calcium magnesium gallium nitride CaMg$_{2}$GaN$_{3}$ (space group #44) | r2SCAN | density: 3.52 g/cm³ | energy above competing phases: 40 meV/atom | cohesive energy: 4.11 eV/atom
yttrium titanium tantalum oxide YTiTaO$_{6}$ (space group #14) | r2SCAN | electronic permittivity: 5.11 | lowest optical vibration: 66 cm⁻¹ | highest vibration at Γ, with the longitudinal shift: 864 cm⁻¹
VNbCN (space group R3m) | MACE-MPA-0 (machine-learned potential) | volume: 10.1 Å³ per atom
Li$_{2}$EuGeO$_{4}$ (space group #121) | r2SCAN | density: 5.39 g/cm³ | energy above competing phases: 27 meV/atom | cohesive energy: 4.98 eV/atom
Ta-V compound TaV (space group #221) | PBE | volume: 15.9 Å³ per atom
sodium titanium oxide Na$_{2}$TiO$_{3}$ (space group #15) | HSE06 | calculated band gap: 4.99 eV
titanium cobalt germanide TiCoGe (space group #189) | r2SCAN | largest atomic moment: 1.17 μB | magnetisation: 0.00 T | size of the spin polarisation at Fermi level: 0.0 % | lead of parallel spins over the best other order: -81 meV per magnetic atom
K$_{2}$ZrO$_{2}$S (space group #63) | r2SCAN | net moment: 0.00 μB per atom
gold sulfide Au$_{2}$S (space group #224) | PBEsol | Poisson's ratio (Hill average): 0.480 | longitudinal speed of sound in a polycrystal: 2.958 km/s | transverse speed of sound in a polycrystal: 0.574 km/s | elastic Debye temperature: 67.74 K
titanium germanide Ti$_{5}$Ge$_{3}$ (space group #193) | linear response in r²SCAN | electron-phonon coupling λ: 0.26
lanthanum copper zinc arsenide LaCuZnAs$_{2}$ (space group #156) | r2SCAN | energy of formation: -0.85 eV per atom
TaRuCo2 (space group P4/mmm) | SevenNet-l3i5 (machine-learned potential) | volume: 13.2 Å³ per atom
La-Pt-In compound La$_{2}$Pt$_{2}$In (space group #127) | r2SCAN | density: 10.49 g/cm³ | energy above competing phases: 10 meV/atom | cohesive energy: 5.49 eV/atom | states at Fermi level: 0.63 per eV per atom
potassium sodium sulfide K$_{2}$NaS$_{3}$ (space group #38) | r²SCAN+rVV10 | net moment: 0.00 μB per atom
TaBeP (space group Pnma) | r2SCAN | energy of formation: -0.47 eV per atom
MnSb$_{2}$O$_{6}$ (space group #162) | r²SCAN+U | largest atomic moment: 4.37 μB | magnetisation: 0.00 T | lead of parallel spins over the best other order: -4 meV per magnetic atom [experiment: saturation moment per atom 0.5444 μB (powder, in a saturating field, 2.4 K, pulsed-field magnetisation up to 25 T); MnSb2O6 (P321): ordered moment 4.12 μB (for Mn, 6 K, neutron powder diffraction)]